DFT results

tetragonal Ba2NiO4 (space group I4/mmm, #139), at a temperature of 300 K
functional: r2SCAN+U
remark: metallic, and in good metals electrons carry most of the heat; the lattice part leaves out scattering by electrons, so may be too high
lattice thermal conductivity: 4.5 W/(m K)
isotopically pure lattice thermal conductivity: 4.5 W/(m K)
lattice thermal conductivity in 100 nm grains: 3.3 W/(m K)
lattice thermal diffusivity: 1.8 mm²/s
isochoric heat capacity: 2.46 MJ/(m³ K)
heat capacity weighted anharmonic linewidth percent of frequency: 2.8

monoclinic B5CoLaO10 (space group P21/c, #14)
functional: r2SCAN+U
elastic constant (C44): 98.1 GPa
elastic constant (C55): 87.5 GPa
elastic constant (C66): 93.7 GPa
elastic constant (C15): 39.8 GPa
elastic constant (C25): 5.0 GPa
elastic constant (C35): 4.1 GPa

BiOI/BiOBr bilayer
functional: r2SCAN+rVV10 with HSE06 band edges
remark: this method failed a lab check: barrier for holes
hole barrier from the lower sheet into the upper: -1.15 eV

hexagonal P2SiTc3Zr3 (space group P-62m, #189)
functional: DFT-r2SCAN
shear modulus: 117 GPa
Young's modulus: 297 GPa

rhombohedral Br12CoSc7 (space group R-3, #148), mobile electrons
functional: HSE06 + SOC
remark: The electrons are so heavy that they may hop rather than move in bands, which the calculation assumes
Seebeck coefficient at 300 K (doping 1e+18 per cm³): -712 μV/K
Seebeck coefficient at 300 K (doping 1e+19 per cm³): -514 μV/K
Seebeck coefficient at 300 K (doping 1e+20 per cm³): -314 μV/K
Seebeck coefficient at 300 K (doping 1e+21 per cm³): -101 μV/K

Sn4SF6 (space group Cmc21)
functional: DFT-HSE06
calculated least direct gap: 3.18 eV
calculated band gap with spin-orbit coupling: 3.10 eV
calculated least direct gap with spin-orbit coupling: 3.10 eV

trigonal F6FeLiMn (space group P321, #150)
functional: r2SCAN+U
formation energy: -2.88 eV per atom

tetragonal BaLi2Se2 (space group I4/mmm, #139)
functional: MACE-MPA-0 (machine-learned potential)
lowest optical phonon at the zone centre (negative if imaginary): 67.24 cm⁻¹

orthorhombic BiClO2Pb (space group Cmcm, #63)
functional: DFT-r2SCAN
electronic permittivity: 5.20
ionic permittivity: 21.5
refractive index: 2.28
birefringence: 0.122
reflectance below the gap: 0.152
electronic polarisability: 13.7 Å³ per formula unit

wurtzite BP (space group P63mc, #186), substitutional Be impurity at the B site (BeB)
functional: a hydrogen-like model (on r2SCAN's band mass)
remark: a hydrogen-like estimate
defect's acceptor level, above the valence-band top: 0.08 eV
defect's deepest level, from the nearer band edge: 0.08 eV

monoclinic CdPSbSn (space group Cc, #9), (11-1)-oriented surface, top layer half a plane of Sb, then Sn, Sb and Sn, from the bulk band edges
functional: DFT-HSE06
surface ionization energy: 4.53 eV

film of YScO3 (110) (Pnma) on AlGaN2 (100) (Pmc21) [wurtzite (11-20)]
functional: r2SCAN+rVV10
work of separation: 2.66 J/m²
shortest distance across: 1.77 Å
interface dipole: -1.96 eV

monoclinic CsP2S7Sc (space group C2, #5)
functional: DFT-HSE06
calculated band gap: 3.13 eV

monoclinic CaNiOTe (space group P21/m, #11)
functional: DFT-r2SCAN
distance to the next valence band of its spin: 0.39 eV

Sc4P3S (space group Pm-3m)
functional: DFT-r2SCAN
unscreened plasma energy of free electrons: 3.92 eV
lowest plasmon: 18.21 eV
sunlight absorbed by an opaque piece: 61 %
daylight through a 10 nm film: 42 %
mean interband ε2 from 800 to 2500 nm: 5.2

amorphous W79N21
functional: DFT-r2SCAN
remark: a learned potential made the glass; some cells are partly ordered; this method failed its lab check
total thermal conductivity (600 K): 9.26 W/(m K)

C15 TaV2 (space group Fd-3m)
functional: MS2
formation energy: -0.09 eV per atom

monoclinic Ac2S6Tl3Y (space group C2/m, #12)
functional: r2SCAN+rVV10
energy above hull: 44 meV/atom
cohesive energy: 4.84 eV/atom
density: 6.41 g/cm³
formation energy with spin-orbit coupling: -1.674 eV/atom

Ba2Pd3AgIn4 (space group P-4m2)
functional: DFT-r2SCAN
interband ε2 (3 eV): 6.1
interband ε2 (5 eV): 4.6

VW (space group Fd-3m), +1.5% biaxial strain in the (111) plane, other dimensions held
functional: MS-PBEl
density of states within about 0.2 eV of the Fermi level: 0.959 states/eV per atom
mean Fermi velocity: 4.870 10⁵ m/s

Mn2AlB2 MAB phase (space group Cmmm)
functional: BEEF-vdW
volume: 9.1 Å³ per atom
experimental value: volume 9.35 Å³/atom (diffraction)

cubic Br6Fr2Pu (space group Fm-3m, #225)
functional: r2SCAN+rVV10 shifted to the HSE06 gap
refractive index at long wavelengths: 1.86
electronic permittivity: 3.47
refractive index at 589 nm: 1.93
onset of direct absorption at 1 per μm: 2.69 eV
calculated onset above band gap: 0.31 eV
onset of direct absorption at 10 per μm: 3.55 eV

monoclinic Cl7Tl4V (space group C2/m, #12)
functional: r2SCAN+U+rVV10
Neel temperature: 8.1 K
mean field temperature: 48 K
Curie Weiss temperature: -47 K
magnon bandwidth: 12 meV
fastest magnon speed: 9.0 km/s

PuTaN3 (space group Pnma)
functional: DFT-HSE06
calculated band gap: 1.44 eV